First-principles data

At the r2SCAN level, the tetragonal Sr2IrNiO6(1 0 0) surface in I4/m (5.5 Å thick) shows a largest spin moment on one atom of 1.126 μB.
According to LDA, VCuTe2 in P21/m (spins up-up-down-down) has a largest spin moment on one atom of 1.404 μB and an energy relative to the parallel start of -8.332 meV per V atom.
According to HSE06, rhombohedral Li3CuF6 in R3 has a largest spin moment on one atom of 1.214 μB.
According to HSE06+D3(BJ), orthorhombic CuGeO3 (under +4.5% shear between [001] and [100]) has a largest spin moment on one atom of 0.758 μB.
According to r2SCAN, alpha-O (input structure in space group C2/c) has a largest spin moment on one atom of 0.829 μB.
According to HSE06, rhombohedral MgV2ZrO6 in R3 (in the ferromagnetic phase) has a largest spin moment on one atom of 1.869 μB.
At the r2SCAN level, monoclinic La2Ni2O5 in C2/c (at 4 gigapascals) shows a largest spin moment on one atom of 1.577 μB.
At the AM05+U level, double perovskite Sr2CrSbO6 in C2/m (120° spin spiral) shows a largest spin moment on one atom of 2.888 μB and an energy relative to the parallel start of 4.487 meV per Cr atom. When Sr2CrSbO6 (P-1) is measured, the ordered moment is 2.368 μB (for Cr, 2 K, neutron powder diffraction).
At the PBEsol level, kieserite-type H2CoSO5 shows a largest spin moment on one atom of 2.514 μB.
According to BEEF-vdW, Pb2MnWO6 in C2/m (spins parallel) has a largest spin moment on one atom of 4.422 μB.
At the r²SCAN+D3(BJ)-ATM level, cubic VZn3 in Fm-3m (remark: doubtful: differences from other cells or methods may come from unequal k-meshes, smearings or other settings) shows a largest spin moment on one atom of 2.280 μB.
At the PBEsol level, a (100) film of LaCoNiAs2 (~8 Å thick, outermost La replaced by Nd) shows a largest spin moment on one atom of 3.324 μB.
At the r2SCAN level, tetragonal RbLi2CrO4 in I-42m (AFM stacking of FM (101) layers) shows a largest spin moment on one atom of 0.969 μB and an energy relative to the ferromagnetic start of -0.64 meV per Cr atom.
According to r2SCAN, a rhenium atom occupying a magnesium lattice site in periclase (MgO) (1-in-27 replacement) (remark: doubtful) has a largest spin moment on one atom of 0.613 μB.
According to PBEsol+SOC, monoclinic Co2As2O7 in C2/m (at 15 gigapascals) has a largest spin moment on one atom of 2.565 μB and a largest orbital moment on one atom, in size of 0.191 μB.
According to PBEsol, cubic Mn2CoPb in F-43m has a largest spin moment on one atom of 3.047 μB.
According to DD-RSH-CAM, orthorhombic MgNiO2 in Pmmm (uniaxially strained by -1.5% along [001]) has a largest spin moment on one atom of 1.810 μB.
According to HISS, trigonal TiNb3S4Se4 in P3m1 (at 6 gigapascals) has a largest spin moment on one atom of 0.618 μB.
According to PBEsol+U, rhombohedral MgMnC2O6 in R-3 has a largest spin moment on one atom of 4.663 μB.
According to HSE06, triclinic FeGe2F6 in P-1 (under biaxial strain of -3% in the (001) plane, other dimensions fixed) has a largest spin moment on one atom of 3.736 μB.
At the WC level, monoclinic ordered CaCuCrTe0.5S2.5 in Pm shows a largest spin moment on one atom of 3.159 μB.
According to HISS, tetragonal Rb2MoCl4Br2 in I4/mmm has a largest spin moment on one atom of 1.551 μB.
At the PBEsol level, orthorhombic CrRuP in Pnma shows a largest spin moment on one atom of 2.347 μB and a median energy of the optical transitions of 1.467 eV.
At the B1WC level, rhombohedral NaCeSe2 in R-3m shows a largest spin moment on one atom of 0.984 μB.